First-principles data

Calculations on BClBrI (P21/m, monoclinic) with PBE0 yield a calculated lowest direct bandgap of 5.408 eV.
With DFT-LDA, we obtain for Sr2AlAsO6 (Fm-3m, cubic) (+2% uniaxial strain along [111], other dimensions held) a calculated lowest direct bandgap of 0.923 eV.
Calculations on InAl3AsBi3 (Amm2, orthorhombic) (on the lattice of InAl3AsSb3) with HSE06 hybrid DFT yield a calculated lowest direct bandgap of 0.410 eV.
With HSE06 hybrid DFT, we obtain for ScAl2N3 (I-4m2, tetragonal) (at 2.5 GPa) a calculated lowest direct bandgap of 3.635 eV.
With HSEsol, we obtain for Y2ScInN4 (P4/mmm, tetragonal) (+1.5% biaxial strain in the (001) plane) a calculated lowest direct bandgap of 0.585 eV.
With HSE06 hybrid DFT, we obtain for V2O5 (Pbam, orthorhombic) (+4.5% shear strain between [010] and [001]) a calculated lowest direct bandgap of 2.579 eV. As measured, unstrained V2O5 (Pmmn) has a smallest direct gap of 2.3 eV (powder, diffuse reflectance).
With sX-LDA, we obtain for SrCu2O2 (I41/amd) a calculated lowest direct bandgap of 3.535 eV. When SrCu2O2 (I41/amd) is measured, the band gap is 3.3 eV (298 K).
Calculations on Mg2ZnO3(010) surface (Cmmm, orthorhombic) (19.1 Å film) with DFT (PBEsol) yield a calculated lowest direct bandgap of 2.958 eV.
With GLLB-SC, we obtain for ZnSiN2 (R-3m, rhombohedral) a calculated lowest direct bandgap of 4.476 eV.
With MS-PBEl, we obtain for cristobalite-type AlPO4 (I-4, tetragonal) (-3% biaxial strain in the (001) plane, other dimensions held) a calculated lowest direct bandgap of 6.530 eV.
Calculations on CsLiTeSe (P3m1, trigonal) with HSE06 hybrid DFT yield a calculated lowest direct bandgap of 1.090 eV and a hole conductivity effective mass (directional harmonic mean) of 1.155 m₀.
With MVS, we obtain for InGa3P2As2 (R3m, rhombohedral) a calculated lowest direct bandgap of 1.416 eV.